With r²SCAN with HSE06 band edges, we obtain for titanium on the hafnium site (Ti<sub>Hf</sub>) in CaHfTi<sub>2</sub>O<sub>7</sub> (P-1) (site 2i at 0.5 0.76 0.97) (remark: further charges may be stable) a 0–0 transition energy for electron capture starting from charge state +4 of 3.47 eV and a classical electron capture barrier ΔE<sub>b</sub> (initial charge +4) of 0.03 eV.
With an estimate of Ce³⁺'s light (r²SCAN+U ΔSCF and a learned potential's force constants, scaled to measurement), we obtain for K<sub>2</sub>LiGdH<sub>6</sub> (Fm-3m) (remark: in a strongly distorted host) an estimated photon energy of 5d → 4f emission from trivalent cerium of 1.95 eV.
With the study of adsorption in BEEF-vdW (on RPBE's structures), we obtain for CaNiSi (101) (Pnma) (slab: large) a Bayesian error estimate σ for the adsorption energy of carbon (BEEF-vdW) of 0.23 eV, a Bayesian error estimate σ for the adsorption energy of oxygen (BEEF-vdW) of 0.37 eV and a BEEF-vdW ensemble uncertainty in the adsorption energy difference between C and O of 0.34 eV.
Calculations on Ba<sub>2</sub>Bi<sub>3</sub>SbO<sub>12</sub> (P-31m) with r²SCAN+rVV10 yield a V/N of 16.9 Å^3/atom.
With DFT-r2SCAN, we obtain for Nd2Zn17 (R-3m) a Fermi-level density of states of 0.20 per eV per atom.
With DFT-r2SCAN, we obtain for CaTaAsO<sub>6</sub> (P-31c) (at 300 K) a median mean free path Λ of thermal energy carriers of 28 nm, a median v<sub>g</sub> (heat carriers) of 2.9 km/s and a median lifetime of heat-carrying phonons of 10 ps.
With DFT-r2SCAN, we obtain for Ba<sub>4</sub>Sr<sub>2</sub>Ir<sub>3</sub>Ta<sub>3</sub>O<sub>18</sub> (P-3m1) a net magnetic moment μ of 0.00 μB/atom.
With PBEsol+DMFT, we obtain for 1T-VS<sub>2</sub> (P-3m1) a long-time d-shell moment in the paramagnet (maximum over sites) of 0.447 μB, a largest unscreened (instantaneous) d-shell local moment of 1.834 μB and an effective mass enhancement of 1.438.